First-principles data

[r2SCAN+rVV10] orthorhombic lead zirconium sulfide (PbZrS3) (Pnma): volume = 23.2 A^3/atom; vs experiment: volume 23.63 Å³/atom (diffraction)
[r²SCAN] tetragonal vanadium iridium silicide (V2IrSi2) (P4/mbm): ħω_p = 1.84 eV, root mean square (RMS) electron velocity on the Fermi surface = 2.32 ×10⁵ m/s, product of resistivity and mean free path = 35.9 ×10⁻¹⁶ Ω m², minimum plasma frequency = 1.58 eV, highest plasma frequency ω_p in any direction = 2.26 eV, ρλ product along the best axis = 23.9 ×10⁻¹⁶ Ω m²
[r²SCAN] monoclinic Ni-Ir compound Ni2Ir (Cm): ⟨q_Bader⟩(Ni) = 0.19 e, ⟨q_Bader⟩(Ir) = -0.37 e
[r²SCAN] orthorhombic gold chromium tin sulfide (AuCrSnS3) (Cmcm): maximum spin moment within an atomic sphere = 2.78 μ_B, min E(other magnetic orders) − min E(altermagnetic orders) = -3.5 meV per magnetic atom